HSE06 gives Cu6Ni (#69) a volume of 11.8 Å³ per atom.
r2SCAN predicts that a random mixed crystal of La3Ta0.5Sb0.5O7 (#63) has a volume of 15.0 Å³ per atom.
rSCAN predicts that SnZnPAs (#160) has a volume of 24.0 Å³ per atom.
vdW-DF2 predicts that InAu2Ag4 (#8) has a volume of 21.2 Å³ per atom.
GFN1-xTB (tight binding) gives Ge2Sn5Si (Cmm2) (+1.5% biaxial strain in the (001) plane) (remark: doubtful: it relaxed to a cell whose proportions differ from the given one's by over 8%) a volume of 30.6 Å³ per atom.
r2SCAN predicts that ZrTaSiGe3 (Pmm2) (2 + 2 superlattice) has a volume of 16.7 Å³ per atom.
r2SCAN predicts that Hf6CuP2 (P-62m) has a volume of 18.1 Å³ per atom.
r2SCAN gives LaAgGa2Al (I-4m2) a volume of 20.5 Å³ per atom.
r2SCAN predicts that Nb3TaN4O4 (#5) has a volume of 13.2 Å³ per atom.
r2SCAN+rVV10 predicts that alpha-ZnCl2 has a volume of 24.0 Å³ per atom. When ZnCl2 (P21/c) is measured, the volume is 25.33 Å³/atom (diffraction).
r2SCAN predicts that MoSrBa2O6 (#225) has a volume of 15.9 Å³ per atom.
AM05 gives C15 HfNi2 (Fd-3m) a volume of 13.3 Å³ per atom. Measurements on it find a volume of 13.72 Å³/atom (diffraction).
r2SCAN gives Ruddlesden–Popper V3Sr4O10 a volume of 12.1 Å³ per atom.
r2SCAN gives InAu2Ni2 (#127) a volume of 15.7 Å³ per atom.
r2SCAN predicts that B2S3 (Cmc21) (-0.5% uniaxial strain along [100]) has a volume of 14.3 Å³ per atom. When unstrained B2S3 (P21/c) is measured, the volume is 20.04 Å³/atom (diffraction).
PET-MAD-S 1.6 (machine-learned potential) gives Y6WO12 (R-3) (-1.5% biaxial strain in the (11-20) plane) a volume of 13.3 Å³ per atom. In experiments on unstrained Y6WO12 (R-3), the volume is 13.45 Å³/atom (diffraction).
PET-OMAD-S+D3(BJ) (machine-learned potential) predicts that Y2CBr2 (#166) has a volume of 21.9 Å³ per atom.
PBEsol gives ordered Cd0.125Mg0.875O (#156) a volume of 12.4 Å³ per atom.
r2SCAN gives ordered Mg0.5Cd0.5P2 (#7) a volume of 23.2 Å³ per atom.
r2SCAN+U predicts that CaTiTa(PO4)3 (R3c) has a volume of 13.4 Å³ per atom.
r2SCAN gives MgSnF6 (P312) a volume of 12.4 Å³ per atom.
r2SCAN+rVV10 gives Tl3KRb2Br6 (#12) a volume of 37.2 Å³ per atom.
r2SCAN predicts that RbK3Zn2Se4 (Cm) has a volume of 30.2 Å³ per atom.
r2SCAN predicts that GaPd3Y4 (#25) has a volume of 22.7 Å³ per atom.